HSE12 predicts that C11b Cr2Al (I4/mmm) (+2% uniaxial strain along [100]) has a lowest optical-branch frequency at the BZ center (negative for an imaginary mode) of 262.9 cm^-1. MACE-MPA-0 (machine-learned potential) gives Mg3Y2Hf (P4/mmm) a lowest optical-branch frequency at the BZ center (negative for an imaginary mode) of 77.88 cm^-1. PET-MAD-S 1.6 (machine-learned potential) predicts that Li2Ga (Cmcm) (uniaxially strained by +2% along [010]) has a lowest optical-branch frequency at the BZ center (negative for an imaginary mode) of 81.28 cm^-1. MACE-MPA-0+D3(BJ) (machine-learned potential) predicts that Hf2ZrS3Se3 (P3m1) (pressure: 1 GPa) has a lowest optical-branch frequency at the BZ center (negative for an imaginary mode) of 18.99 cm^-1. HSEsol predicts that KBeSb (P-6m2) has a lowest optical-branch frequency at the BZ center (negative for an imaginary mode) of 94.55 cm^-1. MACE-MPA-0 (machine-learned potential) predicts that CuPtNiAl3 (P4mm) has a lowest optical-branch frequency at the BZ center (negative for an imaginary mode) of 74.17 cm^-1. rev-vdW-DF2 predicts that Sr2TeBr2 (R-3m) (+0.75% uniaxial strain along [0001]) has a lowest optical-branch frequency at the BZ center (negative for an imaginary mode) of 54.05 cm^-1. PET-OMat-S (machine-learned potential) gives MoNi (P21/m) a lowest optical-branch frequency at the BZ center (negative for an imaginary mode) of 125.5 cm^-1. PET-OMat-S (machine-learned potential) predicts that NiSi (Pmmn) has a lowest optical-branch frequency at the BZ center (negative for an imaginary mode) of 184.6 cm^-1. r2SCAN gives chalcostibite CuSbS2 (uniaxially strained by -1% along [001]) a lowest optical-branch frequency at the BZ center (negative for an imaginary mode) of 34.54 cm^-1, a mean phonon thermal conductivity κ_ph at a temperature of 300 K of 3.255 W m⁻¹ K⁻¹ and a κ_l,avg (300 K, no isotope scattering) of 3.265 W m⁻¹ K⁻¹. Experiment gives unstrained CuSbS2 (Pnma) a thermal conductivity of 1.5 W/(m K) (300 K). PBEsol gives Fe2Pd4CuPt (Cmmm) a lowest optical-branch frequency at the BZ center (negative for an imaginary mode) of 55.43 cm^-1. PBEsol gives TaNi6Sn (P4/mmm) a lowest optical-branch frequency at the BZ center (negative for an imaginary mode) of 116.2 cm^-1. HSE06 predicts that CsHO (Cmc21) (+1.5% biaxial strain in the (001) plane) has a lowest optical-branch frequency at the BZ center (negative for an imaginary mode) of 41.77 cm^-1. r2SCAN gives ZnInSn (P4/nmm) (in the ZnInGa lattice) a lowest optical-branch frequency at the BZ center (negative for an imaginary mode) of -55.14 cm^-1. PBEsol gives CsHF (C2/m) (uniaxially strained by -0.75% along [100]) a lowest optical-branch frequency at the BZ center (negative for an imaginary mode) of 35.47 cm^-1, a mean clamped-ion dielectric constant of 2.199 and a long-wavelength index of refraction (isotropic average) of 1.483. PBEsol predicts that RhCu2Al4 (R-3m) has a lowest optical-branch frequency at the BZ center (negative for an imaginary mode) of 106.6 cm^-1, a phonon contribution to the basal-plane electrical resistivity at 300 K of 13.38 μΩ cm, an e-ph resistivity at 300 K (I ∥ c) of 17.77 μΩ cm, an electron-phonon coupling constant λ of 0.495 and an electron mean free path λ (300 K) of 8.353 nm. r2SCAN predicts that AlIn3SbAs3 (Pm) has a lowest optical-branch frequency at the BZ center (negative for an imaginary mode) of 31.95 cm^-1. rVV10 gives Ge3O4 (P21/c) a lowest optical-branch frequency at the BZ center (negative for an imaginary mode) of 95.93 cm^-1. r2SCAN predicts that CaPdAl6 (P4/mmm) (-2.4% (001) biaxial strain) has a lowest optical-branch frequency at the BZ center (negative for an imaginary mode) of 108.4 cm^-1. r2SCAN predicts that wurtzite CdO (P63mc) has a lowest optical-branch frequency at the BZ center (negative for an imaginary mode) of 58.79 cm^-1. LDA predicts that WGeSi (I4mm) has a lowest optical-branch frequency at the BZ center (negative for an imaginary mode) of 187.4 cm^-1. r²SCAN+rVV10 gives rhombohedral graphite (C) (sheared by +3.38% between the [1-100] and [11-20] axes) a lowest optical-branch frequency at the BZ center (negative for an imaginary mode) of 880.9 cm^-1. HSE06 predicts that HfTi2Cr (Immm) has a lowest optical-branch frequency at the BZ center (negative for an imaginary mode) of 88.98 cm^-1. PET-MAD-S 1.6+D3(BJ) (machine-learned potential) gives MgCdZn2Te4 (I-42m) a lowest optical-branch frequency at the BZ center (negative for an imaginary mode) of 50.21 cm^-1, a mean phonon thermal conductivity κ_ph at a temperature of 300 K of 7.718 W m⁻¹ K⁻¹, a lattice contribution to the thermal conductivity normal to the c axis at 300 K of 8.081 W m⁻¹ K⁻¹, a κ_ph ∥ c at 300 K of 6.992 W m⁻¹ K⁻¹ and a κ_l,avg (300 K, no isotope scattering) of 7.942 W m⁻¹ K⁻¹. HSE06 predicts that InAl3P3Bi (P3m1) (at 1.5 GPa) has a lowest optical-branch frequency at the BZ center (negative for an imaginary mode) of 39.30 cm^-1. PET-OMat-S (machine-learned potential) gives CaSeO4 (Pmn21) a lowest optical-branch frequency at the BZ center (negative for an imaginary mode) of 82.11 cm^-1, a mean phonon thermal conductivity κ_ph at a temperature of 300 K of 1.787 W m⁻¹ K⁻¹ and a κ_l,avg (300 K, no isotope scattering) of 1.792 W m⁻¹ K⁻¹. BEEF-vdW gives cubic antiperovskite Sr3SiO (Pm-3m) a lowest optical-branch frequency at the BZ center (negative for an imaginary mode) of 68.46 cm^-1. MACE-MPA-0 (machine-learned potential) predicts that La4Pt4Bi3Sb (Imm2) has a lowest optical-branch frequency at the BZ center (negative for an imaginary mode) of -41.46 cm^-1. rVV10 predicts that CdI2-type VTe2 (-3% (0001) biaxial strain) has a lowest optical-branch frequency at the BZ center (negative for an imaginary mode) of 97.34 cm^-1. PET-OMAD-S (machine-learned potential) predicts that Hg2Zn5S4Se3 (R3m) has a lowest optical-branch frequency at the BZ center (negative for an imaginary mode) of 20.96 cm^-1. HSE06 gives Rb2AuBi (Cmcm) a lowest optical-branch frequency at the BZ center (negative for an imaginary mode) of 26.71 cm^-1. PET-MAD-S 1.6 (machine-learned potential) predicts that Cs2AgRhCl6 (Fm-3m) has a lowest optical-branch frequency at the BZ center (negative for an imaginary mode) of 58.80 cm^-1.